Computed values

| compound | space group | functional | formation energy [eV/atom] | lab value |
|---|---|---|---|---|
| rhombohedral Ca2AsI | R-3m | LDA | -1.6 | - |
| K2Cd(N3)4 | P2 | r2SCAN | 0.1 | - |
| tetragonal KIr2Si2 | I4/mmm | r2SCAN | -0.6 | - |
| orthorhombic TiNbGe2 | Pmm2 | WC | -0.4 | - |
| tetragonal rubidium perrhenate | I-4 | r2SCAN | -2.0 | RbReO4 (I41/a): formation enthalpy = -256.9 kcal/mol (298 K) |
| orthorhombic Ca2MgPt2 | Immm | r2SCAN | -0.9 | - |
| hexagonal Lu2Be4O | P-6m2 | r2SCAN | -0.8 | - |
| Y2CoRuGa | Imm2 | r2SCAN | -0.4 | - |
| hexagonal TaNbN2 | P-6m2 | PBE | -1.2 | - |
| trigonal Ni2Pt6Al | P-31m | PBE | -0.3 | - |
| L12 PdAu3 | - | PBEsol | -0.1 | PdAu3 (alloy, Fm-3m): formation enthalpy = -32 kJ/mol (298 K, direct reaction calorimetry) |
| rhombohedral NaNbN2 | R-3m | r2SCAN | -1.0 | - |
| orthorhombic Th3PaO8 | Cmmm | r2SCAN | -4.1 | - |
| NbBr2F2 | I4/mmm | rev-vdW-DF2 | -1.9 | - |
| BaPtAs | P-6m2 | PBEsol | -1.0 | - |
| CdFe2Se4 | P222 | r²SCAN+rVV10 | -0.4 | - |